DFT results

HSEsol predicts that TbTiO3F in P21/c has a mean atomic volume of 11.6 Å^3/atom. DFT-r2SCAN predicts that CsK2InBr4 in I4/mmm has a mean atomic volume of 39.9 Å^3/atom. AM05 gives LiAgCl2 in P-4m2 a mean atomic volume of 23.4 Å^3/atom. r²SCAN+rVV10 gives HgZnSeS in R3m a mean atomic volume of 23.9 Å^3/atom. DFT-r2SCAN predicts that RaCu2O2 in I41/amd has a mean atomic volume of 17.5 Å^3/atom. DFT-r2SCAN predicts that LaCuAu11 in C2/m has a mean atomic volume of 18.8 Å^3/atom. DFT-r2SCAN predicts that Rb2KNpO5 in Immm has a mean atomic volume of 19.4 Å^3/atom. r²SCAN+U gives Rb3NpGe2O8 in C2/m a mean atomic volume of 17.4 Å^3/atom. DFT-r2SCAN gives NaNiAl4As2 in R-3m a mean atomic volume of 18.8 Å^3/atom. DFT-r2SCAN predicts that SrMgF4 in I41/a has a mean atomic volume of 14.1 Å^3/atom. In the lab, SrMgF4 (P21) shows a volume of 13.20 Å³/atom (150 K, diffraction). DFT-r2SCAN gives NiCu3Zn4 in P4/mmm a mean atomic volume of 12.2 Å^3/atom. DFT-PBEsol predicts that HfNi4Li in F-43m has a mean atomic volume of 12.3 Å^3/atom. GFN1-xTB (tight binding) gives InAl3P4 in Pmm2 a mean atomic volume of 22.7 Å^3/atom. r²SCAN+U gives Pu3HfO7 in Cmcm a mean atomic volume of 14.3 Å^3/atom. DFT-r2SCAN gives Tl2Zn2Mo3O12 in P213 a mean atomic volume of 16.3 Å^3/atom. r²SCAN+rVV10 gives pyrite-type CdSe2 in Pa-3 a mean atomic volume of 24.4 Å^3/atom. DFT-HSE06 gives Ga3AlO6 in P21/m a mean atomic volume of 10.2 Å^3/atom. DFT-PBEsol predicts that Cu2ZnSiS3Te in Cm (Cm order with 50% unlike pairs) has a mean atomic volume of 19.5 Å^3/atom. DFT-r2SCAN gives LiLa3Mg2Ag3As6 in R3 a mean atomic volume of 23.6 Å^3/atom. r²SCAN+rVV10 gives AlTaWO7 in P21/c a mean atomic volume of 10.7 Å^3/atom. rev-vdW-DF2 predicts that TiSOCl6 in P-1 (-1% biaxial strain in the (001) plane) has a mean atomic volume of 24.0 Å^3/atom. r²SCAN+rVV10 gives NaHgAsS4 in I-4 a mean atomic volume of 23.4 Å^3/atom. DFT-r2SCAN gives sudburyite (PdSb) in P63/mmc a mean atomic volume of 20.6 Å^3/atom. As measured, it has a volume of 20.10 Å³/atom (diffraction). r²SCAN+rVV10 predicts that Cu2CdP8 in C2/c has a mean atomic volume of 18.4 Å^3/atom. DFT-r2SCAN predicts that Sr2Ag4Zn5 in Fmmm has a mean atomic volume of 20.8 Å^3/atom. DFT-r2SCAN gives SrScO2 in Fd-3m a mean atomic volume of 13.5 Å^3/atom. PET-MAD-S 1.6 (machine-learned potential) gives Sr3MoO6 in C2/m (-0.75% uniaxial strain along [010]) a mean atomic volume of 14.7 Å^3/atom. DFT-r2SCAN gives Ta11Al4 in P2/m a mean atomic volume of 17.3 Å^3/atom. PET-OMAD-S (machine-learned potential) gives CaMgAsH in P4/nmm a mean atomic volume of 17.7 Å^3/atom. DFT-HSE06 gives SrGa2O4 in P21 a mean atomic volume of 14.6 Å^3/atom. Measurements on SrGa2O4 (P21/c) find a volume of 14.42 Å³/atom (diffraction). DFT-r2SCAN predicts that double perovskite Ca2MgTeO6 has a mean atomic volume of 11.7 Å^3/atom. GFN1-xTB (tight binding) predicts that Pb4SSe2Te in R3m (at 6 GPa) has a mean atomic volume of 24.8 Å^3/atom.